Crystal; Symmetry; System; Method; V/N [Å^3/atom]; observed
Tl₃PmAc₂Se₆; C2/m, no. 12; -; r2SCAN+rVV10; 32.5; -
Ba₃TiSn₂O₉; P3̄m1, no. 164; -; GGA-PBEsol; 13.5; -
Sc₃CuIn₃Si₂; P6̄2m, no. 189; -; AM05; 18.7; -
Hg₂SiSeS₃; P1, no. 1; -; r2SCAN meta-GGA; 24.2; -
ordered Sc₀.₂In₀.₈N; F4̄3m, no. 216; -; r2SCAN meta-GGA; 20.0; -
Ge₇S₂Se₂Te₃; C2/m, no. 12; -; r2SCAN meta-GGA; 23.8; -
FeB-type TiB; -; -; revPBE; 10.8; volume = 10.67 Å³/atom (diffraction)
TiNbAl₂; I4/mmm, no. 139; -; GGA-PBEsol; 16.0; -
Ti₄PTe₅; C2/m, no. 12; -; r2SCAN meta-GGA; 23.7; -
Co₃Rh₄; I4/mmm, no. 139; -; r2SCAN meta-GGA; 12.8; -
Ti₄PN₃; P6₃/mmc, no. 194; -; r2SCAN meta-GGA; 10.7; -
C₂₇H₂₂N₂O; P1̄, no. 2; pressurized to 3 GPa; PET-MAD-S 1.6+D3(BJ) (machine-learned potential); 7.7; C27H22N2O (P-1) at ambient pressure: volume = 9.21 Å³/atom (110 K, diffraction)
Li₂SrZn₄; I4/mmm, no. 139; -; r2SCAN meta-GGA; 18.6; -
K4PaU3Se8; R-3m; -; r2SCAN+rVV10; 29.6; -
Co3Cu2Al8; Cmmm; -; r2SCAN meta-GGA; 14.1; -
SrCd2Au2Al2; R-3m; -; rev-vdW-DF2; 22.6; -
CsK3Zn2Se4; Cm; -; PET-MAD-S 1.6 (machine-learned potential); 31.2; -
Ag₂GeS₂Te; Imm2, no. 44; -; PET-MAD-S 1.6 (machine-learned potential); 25.3; -
C15 TaCo2; Fd-3m; -; r2SCAN-L; 12.7; volume = 12.59 Å³/atom (diffraction)
Rb₂SrP₂O₇; C2/c, no. 15; -; r2SCAN meta-GGA; 16.3; volume = 16.19 Å³/atom (diffraction)
AgCrO₂; P2/c, no. 13; -; r2SCAN+U; 12.0; AgCrO2 (R-3m): volume = 11.90 Å³/atom (diffraction)
Hf3Co8In; P3m1; -; r2SCAN meta-GGA; 13.7; -
SrPd₂SiAs; I4mm, no. 107; -; SevenNet-0 (machine-learned potential); 19.5; -
In₅GaAs₂Sb₄; C2, no. 5; +4.5% (001) biaxial strain; PET-OMAD-S (machine-learned potential); 32.7; -